First-principles data

[r²SCAN+rVV10 and r²SCAN] Ga2Te2Se [Cc]: maximum thickness-shear-mode (TSM) coupling coefficient k² = 1.3 %, maximum clamped-film piezoelectric constant e_31,f = 0.17 C/m2, maximum harvesting FOM (e_31,f)²/(ε_0ε_r) = 0.29 GPa
[DFT-r2SCAN] Ta4Nb3Co6 intermetallic [R-3m, rhombohedral], (0001) face: r2SCAN molecular adsorption energy of H2O = -0.92 eV
[AM05] CN2Nb3 [Immm, orthorhombic]: near-Fermi-level density of states (DOS, window half-width ≈ 0.2 eV) = 0.371 states/eV per atom
[r²SCAN+rVV10 with HSE06 band edges] HgCd3Se4 [P-43m], Cd vacancy, in the growth that favours it most (remark: further charges may be stable): defect formation energy of the +4 charge state for E_F at the valence band edge = 1.74 eV, defect formation energy of the +2 charge state for E_F at the valence band edge = 1.37 eV, defect formation energy of the 0 charge state for E_F at the valence band edge = 1.77 eV, defect formation energy of the -2 charge state for E_F at the valence band edge = 2.85 eV
[r²SCAN+rVV10] La2Pt2Te [P4/mbm]: Drude plasma frequency = 3.12 eV, v_F,rms = 5.51 ×10⁵ m/s, bulk resistivity × electron mean free path = 29.0 ×10⁻¹⁶ Ω m², lowest plasma frequency ω_p = 3.03 eV, ω_p,max = 3.17 eV, resistivity–mean free path product along the best axis = 27.6 ×10⁻¹⁶ Ω m²
[DFT-PBEsol] MgZn2O3 [I-4m2]: static dielectric constant κ = 8.3
[DFT-r2SCAN] Ta3V3Rh2 intermetallic [R32, rhombohedral]: Drude plasma frequency = 3.56 eV, v_F,rms = 4.08 ×10⁵ m/s, bulk resistivity × electron mean free path = 16.3 ×10⁻¹⁶ Ω m², lowest plasma frequency ω_p = 3.54 eV, ω_p,max = 3.57 eV, resistivity–mean free path product along the best axis = 16.2 ×10⁻¹⁶ Ω m²
[Stillinger-Weber (force field)] Cd3Hg2S4Te [Imm2, orthorhombic], ε_biax = -3% in the (100) plane: lowest zone-center optical phonon frequency (negative if imaginary) = 44.66 1/cm
[DFT-r2SCAN] Co5Ni3 intermetallic [I-4m2, tetragonal]: Co 3d orbital occupancy per atom = 7.7, occupied Co 3d band center relative to the Fermi level = -2.96 eV, Ni 3d orbital occupancy per atom = 8.8, occupied Ni 3d band center relative to the Fermi level = -2.33 eV
[DFT-r2SCAN] EuNi2P4 (europium nickel phosphide) [Fddd, orthorhombic], (111) face, terminated by Eu over 2 P: surface formation energy = 0.95 J/m2
[DFT-r2SCAN] Zn2HfZrN4 (zinc hafnium zirconium nitride) [P2/m, monoclinic]: static dielectric constant κ = 91.4
[DFT-r2SCAN] KSbBrF3 [P-1]: Sb quadrupolar coupling constant C_Q (absolute value) = 392 MHz, highest NQR transition frequency for Sb = 115 MHz, principal EFG component V_zz at the Br site = -9.31 ×10²¹ V/m², asymmetry parameter η of the Br EFG tensor = 0.48, Br quadrupolar coupling constant C_Q (absolute value) = 69.5 MHz, highest NQR transition frequency for Br = 36.1 MHz
[r²SCAN+rVV10] (110) γ-magnesium hydride surface [Pbcn, orthorhombic]: surface formation energy = 0.75 J/m2
[DFT-HSE06] Ca3CuRhO6 [C2/c]: largest magnitude of the magnetisation integrated over one Cu-centred atomic sphere = 0.70 μ_B, largest magnitude of the magnetisation integrated over one Rh-centred atomic sphere = 0.56 μ_B
[DFT-PBEsol] Ni2MnGa intermetallic [I4/mmm, tetragonal]: current-weighted carrier mean free path ℓ (300 K) = 16 nm, spin polarisation of the current towards the majority spin = 73 %
[HSE06+BSE] SrMgTi2SnO8 [Cm]: binding energy of the lowest zero-momentum exciton = 1.316 eV, energy of the first bright exciton = 3.612 eV, n(589 nm) with excitonic effects = 2.107
[DFT-r2SCAN] La5Ag2In intermetallic [I4/mcm, tetragonal]: average volume per atom = 31.4 A^3/atom
[DFT-r2SCAN] BaPt2Ga3 intermetallic [Cmcm, orthorhombic]: total DOS at the Fermi energy calculated with SOC = 0.38 per eV per atom
[DFT-r2SCAN] ErPt2 Laves phase: average volume per atom = 18.3 A^3/atom; vs expt.: volume 18.11 Å³/atom (diffraction)
[DFT-HSE06] lithium disulfide (LiS) [P63/mmc, hexagonal]: effective mass of electrons = 0.54 m0
[DFT-r2SCAN] Ca2CuWO6 (calcium copper tungsten oxide) [P21/c, monoclinic]: absolute value of the spin moment μ_S at the Cu site (SOC included) = 0.68 μ_B
[DFT-HSE06] Li2CrBr4 (lithium chromium bromide) [C2/m, monoclinic], ε_biax = +0.8% in the (010) plane: a = 8.012 angstrom, b-axis length = 10.67 angstrom, c lattice constant = 4.001 angstrom, density ρ = 3.752 g/cm^3, avg. NN distance r_NN = 2.590 angstrom, min. Li–1NN distance = 2.674 angstrom
[DFT-r2SCAN] LaAg2O4 (lanthanum silver oxide) [I41/a, tetragonal]: conduction-band density-of-states effective mass = 3.8 m0, effective density of states in the conduction band at room temperature = 1.8e+20 cm^-3, ΔE to next CB (same spin) = 0.12 eV, effective hole mass = 13 m0, m_dh* = 14 m0, N_v at room temperature = 1.3e+21 cm^-3
[r²SCAN+rVV10] LiAg3TiSe4 (lithium silver titanium selenide) [P-43m, cubic]: Ag 4d orbital occupancy per atom = 9.8, centroid of the occupied Ag 4d PDOS (E_VBM = 0) = -3.94 eV, Ti 3d orbital occupancy per atom = 2.8, centroid of the occupied Ti 3d PDOS (E_VBM = 0) = -2.41 eV, Se 4p orbital occupancy per atom = 4.8, centroid of the occupied Se 4p PDOS (E_VBM = 0) = -2.97 eV
[DFT-r2SCAN] Mg2VGa3 intermetallic [Cmcm, orthorhombic]: V 3d orbital occupancy per atom = 4.1, occupied V 3d band center relative to the Fermi level = -1.26 eV, Ga 4s orbital occupancy per atom = 1.2, occupied Ga 4s band center relative to the Fermi level = -6.39 eV, Ga 4p orbital occupancy per atom = 2.7, occupied Ga 4p band center relative to the Fermi level = -3.37 eV
[DFT-r2SCAN] Ag4ZrS4 (silver zirconium sulfide) [I-42m, tetragonal]: G-modulus = 14.4 GPa, modulus of elasticity = 39.2 GPa, Poisson ratio = 0.36, density ρ = 5.18 g/cm^3, bulk modulus −V(∂P/∂V) = 43.4 GPa, universal anisotropy index A^U = 1.6
[DFT-r2SCAN] Sr2NiPd4Sb3 (strontium nickel palladium antimonide) [P-4m2, tetragonal]: Sb 5p orbital occupancy per atom = 3.8, occupied Sb 5p band center relative to the Fermi level = -3.26 eV
[HSE06+D3] calcium iodide (CaI2) [P-3m1, trigonal]: E_f = -1.82 eV/atom; vs expt.: formation enthalpy -127.8 kcal/mol (CdI2 type, 298 K)
[r²SCAN+rVV10] Fd-3m Ca2Nb2O7(110) on F-43m AlP(110): work of separation = 1.01 J/m2, minimum interfacial distance = 1.83 angstrom
[DFT-r2SCAN] ScAl2Si (scandium aluminum silicide) [I-4m2, tetragonal]: near-Fermi-level density of states (DOS, window half-width ≈ 0.2 eV) = 0.321 states/eV per atom, average Fermi velocity = 6.740 10⁵ m/s
[DFT-r2SCAN] antiperovskite CInTi3 [Pm-3m, cubic]: maximum phonon energy = 79 meV
[DFT-r2SCAN] Rb2PaPuO6 (rubidium protactinium plutonium oxide) [P4/mmm, tetragonal]: m_h (∥ ab) = 18 m0